formula; symmetry; theory; V/N [A^3/atom]; expt.
BaSc₂O₂; I4/mmm; DFT-r2SCAN; 24.6; -
Na₃Sc₂RuO₆; C2/m; DFT-r2SCAN; 11.3; -
ZrNbMo₂Si₂; Pmn2₁; PET-MAD-S 1.6 (machine-learned potential); 16.2; -
CsRbAg₆Te₄; C2/m; MACE-MPA-0 (machine-learned potential); 39.3; -
Au₅Bi₂Sb₄; P3̄m1; r2SCAN+D4; 24.6; -
C₁₅H₆BrNO₃; P1̄; r2SCAN+rVV10; 11.2; -
Ba₂Pt₄CuIn₃; P4̄m2; DFT-r2SCAN; 23.4; -
Mn₃Sn; Fm3̄m; DFT-r2SCAN; 16.3; Mn3Sn (P63/mmc): volume = 15.77 Å³/atom (diffraction)
C₈H₁₂BiCu₂I₅N₄; P1̄; r2SCAN+rVV10; 16.6; -
ScNi₆Cu₆; Immm; DFT-r2SCAN; 11.9; -
MnNiAs; P6̄2m; DFT-r2SCAN; 13.7; -
BaMgO₂; Pnma; rigid-ion Morse (force field); 15.8; -